First-principles data

In experiments on C38H22 (P21/c), the volume is 10.64 Å³/atom (173 K, diffraction).
Q: What does PET-OMAD-S+D3(BJ) (machine-learned potential) give for C₃₈H₂₂ in P2₁/c?
A: The volume is 10 Å³ per atom.

Q: What does rSCAN give for La₂Te₂HF in P6̄m2?
A: The volume is 24 Å³ per atom.

Q: What does DFT (r2SCAN) give for LiHfCu4 in F-43m?
A: The volume is 14 Å³ per atom.

Task: estimate the r2SCAN+rVV10 result for HfMo₂Se₂Te₄ in P3m1.
Answer: volume 26 Å³ per atom

Q: What does DFT (r2SCAN) give for Y4MgAu5 in P4/mmm?
A: The volume is 22 Å³ per atom.

Q: What does DFT (r2SCAN) give for Pd₂Bi in Cmc2₁?
A: The volume is 19 Å³ per atom.

Task: estimate the vdW-DF2 result for type-II clathrate Na₃Si₁₇.
Answer: volume 21 Å³ per atom

In the lab, GaAs (F-43m) shows a volume of 22.59 Å³/atom (diffraction).
Task: estimate the DFT (PBEsol) result for GaAs in C2/m.
Answer: volume 23 Å³ per atom